Calculated properties

compound; symmetry; system; method; remark; result; experiment
Ni8Ga2Sb; C2/m, no. 12; -; DFT (r2SCAN); -; "real permittivity ε′ at 633 nm -7.0; ε″(633 nm) 16"; -
Rb2MoO4; C2/m, no. 12; -; DFT (r2SCAN); -; "E above hull 0.0 meV atom⁻¹; crystal binding energy relative to isolated atoms 4.92 eV/atom; theoretical density 3.88 g/cc"; density = 3.877 g/cm³ (I, monoclinic, X-ray powder diffraction)
Pd8In2Ge; Immm, no. 71; -; DFT (r2SCAN); -; "interband part of Im ε(ω) at a photon energy of 3 eV 9.2; interband part of Im ε(ω) at a photon energy of 5 eV 5.3"; -
Cu5CrCl12; C2/m, no. 12; -; r2SCAN+U+rVV10; -; "occupation n_3d per Cu atom 9.5; mean energy of the filled copper 3d states measured from the valence band edge -3.88 eV; occupation n_3d per Cr atom 4.5; mean energy of the filled chromium 3d states measured from the valence band edge -3.57 eV; occupation n_3p per Cl atom 5.5; mean energy of the filled chlorine 3p states measured from the valence band edge -3.57 eV"; -
amorphous Si0.54Al0.46O0.795N0.65; -; -; r2SCAN+rVV10; a learned potential made the glass; "density (d) 2.950 g/cc; Young modulus 170.236 GPa; cation coordination number (mean) 4.115; bond length averaged over all bonds 1.762 Å; formation energy -2.150 eV/atom"; -
CoNi3Si2; Ibam, no. 72; -; DFT (r2SCAN); -; "occupation n_3d per Co atom 8.1; barycentre of the filled part of the Co 3d band referenced to the Fermi energy -1.75 eV; occupation n_3d per Ni atom 8.9; barycentre of the filled part of the Ni 3d band referenced to the Fermi energy -2.15 eV; occupation n_3p per Si atom 3.0; barycentre of the filled part of the Si 3p band referenced to the Fermi energy -4.37 eV"; -
NbS4I; C2/c; -; r2SCAN+rVV10; -; V/N 25.8 Å³ per atom; -
La2Yb2Te5; Pnma, no. 62; -; r2SCAN+rVV10; the magnetic order is undecided; "largest local moment 0.11 μ_B; saturation magnetisation μ_0M_s 0.00 T; Fermi-level spin polarization magnitude 42 %"; -
ZrAg2; I4/mmm, no. 139; -; DFT (r2SCAN); -; "occupation n_4d per Zr atom 3.2; barycentre of the filled part of the Zr 4d band referenced to the Fermi energy -2.25 eV; occupation n_4d per Ag atom 9.7; barycentre of the filled part of the Ag 4d band referenced to the Fermi energy -5.60 eV"; -
InGaN2; Pna21, no. 33; -; hybrid DFT (HSE06); -; "calculated direct band gap 1.76 eV; calculated energy gap including spin-orbit interaction 1.75 eV; theoretical density 6.66 g/cc; formation energy ΔEcp relative to the most competing phases 54 meV atom⁻¹"; In0.5Ga0.5N (alloy, wurtzite, P63mc): band gap = 1.75 eV (film, 295 K, optical absorption)
La2IrAgAu; P4/nmm, no. 129; -; DFT (r2SCAN); -; "colour parameter L* 76; redness (a*) 9; CIELAB b* (+ yellow, − blue) 2; metric chroma C*ab 9"; -
Th2N2Te; I4/mmm, no. 139; evaluated at temperature T = 600 K; DFT (r2SCAN); -; "heat-carrier mean free path (median) 7.4 nm; median vg (heat carriers) 2.3 km/s; median lifetime of the phonons responsible for heat conduction 4.5 ps"; -